When Ti2GaN [No. 194] is calculated with DFT-r2SCAN, the formation energy is -1.33 eV/atom.
We ran r2SCAN+U on Mg2Mo3O8 [P63mc] and found that its formation energy is -2.29 eV/atom.
When MnCuAu2 [No. 123] is calculated with DFT-r2SCAN, the formation energy is -0.20 eV/atom.
When Ta3Rh5 [No. 65] is calculated with DFT-PBEsol, the formation energy is -0.53 eV/atom.
We ran DFT-r2SCAN on FeCu4Zn5 [P4/mmm] and found that its formation energy is -0.08 eV/atom.
When Al5N3As2 [No. 139] is calculated with DFT-r2SCAN, the formation energy is -0.35 eV/atom.
We ran DFT (LDA) on HfTi2VN4 [No. 156] and found that its formation energy is -1.88 eV/atom.
We ran DFT-HSE06 on ScAu2 [No. 139] and found that its formation energy is -0.85 eV/atom. Experiment gives it a formation enthalpy of -250.2 kJ/mol, or -0.8644 eV/atom (high-temperature direct synthesis calorimetry).
When Hf2SiAs3 [No. 115] is calculated with DFT-r2SCAN, the formation energy is -0.80 eV/atom.
We ran DFT-r2SCAN on BaRh2Sn2 [No. 14] and found that its formation energy is -0.66 eV/atom.
We ran r2SCAN+rVV10 on Cd3SnBr8 [R-3m] and found that its formation energy is -0.97 eV/atom.
We ran r2SCAN+rVV10 on C18H24K2O8S2 [P-1] and found that its formation energy is -0.49 eV/atom.
When chalcopyrite InAlAs2 [I-42d] is calculated with DFT-HSE06, the formation energy is -0.48 eV/atom.
When Ti5Cu3 [No. 123] is calculated with DFT-PBEsol, the formation energy is -0.10 eV/atom.
We ran RPA@r2SCAN on Ti3Al2Cu [No. 164] and found that its formation energy is -0.24 eV/atom.
When PtAlCrSe4 [No. 10] is calculated with r2SCAN+rVV10, the formation energy is -0.73 eV/atom.